Within r²SCAN, AgAsNP (C2) is found to have a volume of 16.7 Å3/atom.
HfScSn (P4/nmm) was studied in r²SCAN, where its volume equals 23.3 Å3/atom.
Within r²SCAN, Fe5Ga2Si (I4/mmm) is found to have a volume of 12.2 Å3/atom.
Within r²SCAN, Ru5Si3 (Cm) is found to have a volume of 13.2 Å3/atom.
Within MACE-MPA-0 (machine-learned potential), NaLiGe2Cl6 (R3) is found to have a volume of 28.7 Å3/atom.
Within GGA-PBEsol, Pd4Pt5Ru (P4/mmm) is found to have a volume of 14.6 Å3/atom.
Ru5TaZr4 (P4/mmm) was studied in r²SCAN, where its volume equals 17.0 Å3/atom.
Within LDA, Li3BN2 (P42/mnm) is found to have a volume of 8.8 Å3/atom. Measurements on it find a volume of 9.45 Å³/atom (diffraction).
Within MACE-MPA-0 (machine-learned potential), AsPSn2Sr2 (Pm) is found to have a volume of 28.8 Å3/atom.
C4H3FN2O2 (P21/c) was studied in r²SCAN+rVV10, where its volume equals 9.3 Å3/atom. Experiment gives it a volume of 10.05 Å³/atom (293 K, diffraction).
W (Fd-3m) was studied in LDA, where its volume equals 16.1 Å3/atom. In experiments on W (Im-3m), the volume is 15.85 Å³/atom (diffraction).
Cu3BeTe4 (I-42m) was studied in r²SCAN+rVV10, where its volume equals 23.9 Å3/atom.
Au2Br8Cd (C2/c) was studied in r²SCAN+rVV10, where its volume equals 30.6 Å3/atom.
Within r²SCAN, Ga2Ti3Zn4 (C2/m) is found to have a volume of 15.0 Å3/atom.
SSeSr2 (P4/mmm) was studied in PET-OMat-S (machine-learned potential), where its volume equals 29.6 Å3/atom.
zinc-blende AsGa was studied in BLYP, where its volume equals 25.1 Å3/atom. As measured, AsGa (F-43m) has a volume of 22.59 Å³/atom (diffraction).
Within GGA-PBEsol, fluorite CdF2 is found to have a volume of 13.1 Å3/atom. In experiments on CdF2 (Fm-3m), the volume is 13.03 Å³/atom (diffraction).
Within r²SCAN, MoV4W4 (I4/mmm) is found to have a volume of 14.7 Å3/atom.
Pd5Pt4Si4 (I4/m) was studied in r²SCAN, where its volume equals 14.4 Å3/atom.
CuAl (P213) was studied in r²SCAN, where its volume equals 13.3 Å3/atom. Experimentally, CuAl (C2/m) has a volume of 14.03 Å³/atom (diffraction).
Al3As4GaIn2Sb2 (Cm) was studied in HSE06, where its volume equals 26.7 Å3/atom.
Cs2F6LaLi (Fm-3m) was studied in r²SCAN, where its volume equals 18.1 Å3/atom.
Within r²SCAN, CdCu2GeS2Te2 (Fmm2) is found to have a volume of 23.9 Å3/atom.
CsLiO2Zn (I-4m2) was studied in r²SCAN+rVV10, where its volume equals 14.9 Å3/atom.